DFT results

Q: What does r2SCAN+rVV10 with HSE06 band edges give for monoclinic La2Si2O7 (011) with a trigonal Cs2PtC2 (10-10) overlayer?
A: The band offset VBM(Cs2PtC2) − VBM(La2Si2O7) is 2.75 eV and the band offset CBM(Cs2PtC2) − CBM(La2Si2O7) is -2.68 eV.

Task: estimate the r²SCAN result for Ca4RuO6 [R-3c].
Answer: root-mean-square displacement of Ca along one axis at 0 K 0.047 Å, root-mean-square displacement of Ru along one axis at 0 K 0.030 Å and root-mean-square displacement of O along one axis at 0 K 0.058 Å

Task: estimate the r²SCAN result for Mg2[B2O4(OH)](OH) [P21/c].
Answer: electron effective mass for density of states calculations 0.49 m0, effective density of states for electrons at T = 300 K 8.5e+18 per cm³, energy separation between the two lowest conduction bands 0.79 eV, effective mass (holes) 15 m0, m*_DOS,h 16 m0 and effective density of states for holes at T = 300 K 1.6e+21 per cm³

Q: What does r²SCAN give for MnAgAu4Al2 [R-3m]?
A: The d ln μ/d ln V of the magnetic moment μ is 0.40 and the bulk modulus B is 131 GPa.

Q: What does HSE give for ordered MoTe1.5Se0.5 [P3m1, No. 156]?
A: The calculated VBM–CBM gap is 1.01 eV.

Task: estimate the r2SCAN+rVV10 result for GdBi [Fm-3m].
Answer: Fermi-level DOS projected onto Gd 5d orbitals (per eV per Gd atom) 0.13, Fermi-level DOS projected onto Gd 4f orbitals (per eV per Gd atom) 0.022, Fermi-level DOS projected onto Bi 6s orbitals (per eV per Bi atom) 0.00 and Fermi-level DOS projected onto Bi 6p orbitals (per eV per Bi atom) 0.082

Q: What does GGA-PBEsol give for Cs2LuInI6 [P4/mmm, No. 123] (P4/mmm chemical order, 33% hetero-pairs)?
A: The total-energy difference E − E(ordered Fm-3m) is 69.91 meV/atom.

When Y2SiO5 (C2/c) is measured, the Poisson's ratio is 0.31 (polycrystal, impulse excitation) and the bulk modulus is 108 GPa (polycrystal, impulse excitation). When Y2SiO5 (X2, C2/c) is measured, the shear modulus is 47 GPa (ceramic). When Y2SiO5 (phase not stated) is measured, the Young's modulus is 123 GPa and the density is 4.49 g/cm³.
Q: What does r²SCAN give for Y2SiO5 [Pnma, No. 62]?
A: The G-modulus is 82.4 GPa, the tensile modulus is 211 GPa, the Poisson ratio is 0.28, the mass density is 4.80 g/cm^3, the bulk modulus B is 160 GPa and the universal anisotropy index (5G_V/G_R + K_V/K_R − 6) is 0.28.

Task: estimate the r2SCAN with HSE06 band edges result for a zirconium dopant on a praseodymium site (Zr_Pr) in Na5Pr4Si4O16F [I-4, No. 82] (remark: further charges may be stable).
Answer: zero-phonon line (ZPL) for hole capture at q = 0 5.31 eV, lattice relaxation energy for hole capture by the 0 charge state 1.30 eV, average phonon energy for hole capture in charge state 0 66 meV, lower bound on the Huang–Rhys factor S for hole capture in charge state 0 19.5, classical barrier for nonradiative hole capture in charge state 0 3.11 eV and PL band maximum ħω_max for radiative capture of a VBM hole in charge state 0 4.01 eV

Q: What does r2SCAN+rVV10 give for Ba3GaAs [C2/m, No. 12]?
A: The barycentre of the filled part of the As 4s band referenced to the Fermi energy is -9.81 eV, the As 4p orbital occupancy per atom is 4.9 and the barycentre of the filled part of the As 4p band referenced to the Fermi energy is -1.90 eV.

Task: estimate the r²SCAN result for Mo4Nb [I4/m, No. 87] (lattice parameters set to Mo4Cr values).
Answer: mean distance to the closest neighbouring atom 2.673 Å and average of the 8 shortest interatomic distances from the Nb site 2.697 Å

Q: What does r²SCAN give for W2Ni8Pt [C2/m, No. 12]?
A: The ⟨q_Bader⟩(W) is 0.94 e, the ⟨q_Bader⟩(Ni) is -0.12 e and the ⟨q_Bader⟩(Pt) is -0.91 e.

Task: estimate the GGA-PBEsol result for Cd2Hg3S3Se2 [Imm2, No. 44].
Answer: lowest optical phonon frequency at Γ (imaginary shown as negative) 22.02 cm⁻¹

Q: What does r²SCAN give for AgAuGa2S4 [I-4, No. 82] (remark: has imaginary modes)?
A: The largest imaginary phonon frequency is -26 cm⁻¹, the maximum phonon wavenumber is 387 cm⁻¹ and the maximum ω_LO(Γ) is 387 cm⁻¹.

Q: What does r²SCAN give for Ca2PdGe2 [C2/m, No. 12]?
A: The absorptive part of the interband relative permittivity at 3 eV is 11 and the absorptive part of the interband relative permittivity at 5 eV is 6.7.

Task: estimate the r2SCAN+U result for Sm2MnTiO6 [P21/c, No. 14].
Answer: stiffness coefficient c11 276 GPa, stiffness coefficient c12 133 GPa, stiffness coefficient c13 118 GPa, stiffness coefficient c22 276 GPa, stiffness coefficient c23 133 GPa and stiffness coefficient c33 245 GPa